DFT results

Sc3Ga (space group I4/mmm) by PET-OMat-S (machine-learned potential) → lowest zone-center optical phonon frequency (negative if imaginary) 58.82 cm^-1
antifluorite dimagnesium carbide, 300 K by r²SCAN → κL 31 W/(m K), kL (no isotope scattering) 33 W/(m K), phonon thermal conductivity κph in grains of size 100 nm 22 W/(m K), phonon thermal diffusivity 12 mm²/s, isochoric volumetric heat capacity 2.46 MJ/(m³ K), heat-capacity-weighted anharmonic phonon linewidth as a percentage of frequency 2.7
Mn3Co (space group P4/mmm) by r2SCAN+SOC → orbital contribution to the Co magnetic moment with spins oriented along the c axis 0.048 Bohr magnetons, orbital moment per Co atom (M ∥ a) 0.049 Bohr magnetons
ruthenium monoboride (space group P-6m2) by r²SCAN → maximum phonon energy 89 meV
zinc-blende mercury telluride, under uniaxial strain of +2% in the [111] direction by HSEsol → mean atomic volume 34.4 Å³/atom [observed: unstrained HgTe (F-43m): volume = 33.85 Å³/atom (diffraction)]
La2TiRh4As3 (space group P-4m2) by r²SCAN → principal EFG component Vzz at the La site 3.33 ×10²¹ V/m², ηQ(La) 0.50, unsigned quadrupole coupling constant (QCC) of La 16.6 MHz, frequency of the uppermost La NQR line 3.46 MHz, principal EFG component Vzz at the Ti site 1.78 ×10²¹ V/m², ηQ(Ti) 0.00
Ag3NSeO3 (space group R3c) by r2SCAN with HSE06 band edges (remark: Its two limits cross in one growth, so at every Fermi level some native defect's formation energy is below zero, and by these energies the crystal would disorder or decompose in that growth) → p-type pinning level above the valence band edge 2.08 eV, n-type doping limit (E_CBM − EF) 1.33 eV
α-PbO2-type germania, germanium vacancy (V_Ge) by r2SCAN with HSE06 band edges (remark: further charges may be stable) → ZPL position for hole capture by a center of charge -2 2.13 eV, reorganization energy for hole capture by the q = -2 defect 0.60 eV, average vibrational quantum for hole capture by a center of charge -2 56 meV, lower-bound estimate of the Huang–Rhys parameter S for hole trapping in charge state -2 10.7, classical NMP hole-capture barrier (initial charge state -2) 0.98 eV, photoluminescence peak energy for radiative recombination of a valence-band hole with the defect in charge state -2 1.53 eV
PbTh(AsO4)2 (space group C2/m) by r²SCAN → electron effective mass me* at 3° to [101] 0.75 m_0, conduction-band effective mass along b 0.76 m_0, [10−1]-direction electron mass 3.2 m_0
La2ZnCrO6 (space group P-1) by r2SCAN+U → shear modulus 58.1 GPa, modulus of elasticity 156 GPa, Poisson's ratio 0.35, ρ_calc 6.84 g/cm3, bulk modulus 169 GPa, universal elastic anisotropy index 1.7
ScRh3Al2 (space group P-3m1) by r²SCAN → average Bader charge of Sc 1.58 e, average Bader charge of Rh -1.76 e, average Bader charge of Al 1.85 e
manganese orthogermanate (space group Fd-3m) by r2SCAN+U → K0 173 GPa [observed: Mn2GeO4 (olivine, Pnma): bulk modulus = 123 GPa (powder, 300 K, high-pressure synchrotron x-ray diffraction)]
BaSr3Zn (space group Pm-3m) by r²SCAN → intensity reflection coefficient at 450 nm 48 %, intensity reflection coefficient at 550 nm 53 %, intensity reflection coefficient at 633 nm 59 %, intensity reflection coefficient at 650 nm 60 %
Fe13O14 (space group R-3) by r2SCAN+U → Fe–O nearest-neighbor distance 2.03 Å
PdVS2 (space group R-3m) by HSE06 → calculated band-gap energy 0.00 eV
Sc2MgNb (space group Cmmm) by r²SCAN → wavelength of the dip in reflectivity 480 nm, dip reflectivity R_dip 51 %